Measured properties

composition	unit cell volume (experimental)
Mn2O3 (Ia-3, 80 atoms per cell, diffraction)	832.7 Å³, or 10.41 Å³ per atom
SrAgBi (P63/mmc, 6 atoms per cell, diffraction)	174.6 Å³, or 29.10 Å³ per atom
Zn2SiO4 (I-42d, 28 atoms per cell, diffraction structure refinement)	317.3 Å³, or 11.33 Å³ per atom
Lu (hexagonal, P63/mmc, 2 atoms per cell)	59.08 Å³, or 29.54 Å³ per atom
LiH (Fm-3m, 8 atoms per cell, diffraction)	65.31 Å³, or 8.16 Å³ per atom
CoIN2O2 (Pnma, Z = 4, diffraction)	517 Å³, or 21.54 Å³ per atom
AlHO2 (Pnma, Z = 4, diffraction)	118 Å³, or 7.37 Å³ per atom
NiSn (NiAs type, P63/mmc, Z = 2)	75.19 Å³, or 18.80 Å³ per atom
UB12 (UB12 type, Fm-3m, Z = 4, X-ray diffraction)	417.3 Å³, or 8.03 Å³ per atom
Ag2CoAlF7 (Imma, 44 atoms per cell, powder)	560 Å³, or 12.73 Å³ per atom
GdScSi (I4/mmm, Z = 4, powder X-ray diffraction)	276.8 Å³, or 23.07 Å³ per atom
Sc2O3 (cubic, Ia-3, 80 atoms per cell)	954.2 Å³, or 11.93 Å³ per atom